Simulation summary

1. TiO2(110) [P42/mnm]/ScVO4(100) [I41/amd] heterojunction: r2SCAN+rVV10 with HSE06 band edges valence band offset Ev(TiO2) − Ev(ScVO4) 0.680 eV, conduction band offset Ec(TiO2) − Ec(ScVO4) -0.0847 eV
2. C5H4N2O3Te2 (space group P-1, No. 2): DFT (LDA) calculated lowest direct band-gap energy E_dir 2.017 eV
3. Cs2POF5 (space group I4mm): G0W0+BSE EB of the lowest-lying direct exciton 1.862 eV, E_opt (first bright exciton) 6.208 eV, index of refraction n at a wavelength of 589 nm accounting for electron-hole attraction 1.450
4. bixbyite indium oxide, Si_In-V_In pair: PBE0 (remark: the host may rearrange around Si_In–v_In(+2); the host may rearrange around v_In(+1)) binding energy Eb (Si_In• + V_In• → (Si_In–V_In)••, isolated defects minus complex) 1.08 eV
5. monolayer SnS stacked on monolayer Mo0.5W0.5S2: r2SCAN+rVV10 with HSE06 band edges (remark: this method failed a lab check: barrier for holes) valence band offset Ev(Mo0.5W0.5S2) − Ev(SnS) -0.857 eV
6. GaInO3 (space group R-3, No. 148), N_O: DFT-HSE06 (remark: further charges may be stable) (2+/3+) charge transition level above the VBM 1.15 eV, (2+/3+) charge transition level below the CBM 2.26 eV, (+/2+) charge transition level above the VBM 1.47 eV, (+/2+) charge transition level below the CBM 1.95 eV, (0/+) charge transition level above the VBM 1.61 eV, donor ionization energy (0/+) 1.81 eV
7. AgMg16La2 (space group R3m, No. 160): DFT-r2SCAN K0 41 GPa
8. C6Al2Cl10N2S4 (space group P-1, No. 2), at 1 GPa: DD-r2SCANH calculated band-gap energy 2.38 eV
9. barium tetratitanate (space group Pmmn, No. 59), Mn_Ti, Wyckoff position 4e at (0.25, 0.63, 0.25): DFT-HSE06 (remark: further charges may be stable) (3-/2-) charge transition level above the VBM 3.90 eV, (3-/2-) charge transition level below the CBM 0.55 eV
10. Ca2In2S5, sheet, two layers, parallel, S over In: GW (G₀W₀@r2SCAN) calculated lowest direct band-gap energy E_dir 2.354 eV
11. BaBe(PO4)F (space group Cc): DFT-r2SCAN average second-order on-site IFC of Ba atoms 79 N/m, average second-order on-site IFC of Be atoms 280 N/m, average second-order on-site IFC of P atoms 1053 N/m, average second-order on-site IFC of O atoms 363 N/m, average second-order on-site IFC of F atoms 120 N/m
12. hexagonal diamond silicon(0001) surface, Si-terminated, with Si beneath, from the bulk band edges: DFT-r2SCAN surface IP 4.72 eV; vs lab value: Si (Fd-3m): surface ionisation energy = 5.35 eV
13. Cs3PbHg2F9 (space group P-3m1): r2SCAN + SOC magnitude of the valence-band spin splitting 0.00 meV, valence-band spin-splitting strength αv 0.00 eV Å, spin splitting of the conduction band 0.00 meV, conduction-band spin-splitting constant α 0.00 eV Å
14. ZnCu2Sr2O2Se2 (space group I4/mmm, No. 139): DFT-HSE06 calculated lowest direct band-gap energy E_dir 1.885 eV; vs lab value: band gap = 2.16 eV (powder, diffuse reflectance)
15. Ni(IO3)2 (space group P21): r2SCAN+U site magnetic moment (max.) 1.71 μB, saturation magnetic polarisation Js 0.00 T, energy of the lowest non-ferromagnetic order relative to the ferromagnetic state -1 meV per magnetic atom
16. Al2Se5 (space group I4/m, No. 87): r2SCAN+rVV10 16 component of the elastic stiffness tensor in Voigt notation -1.7 GPa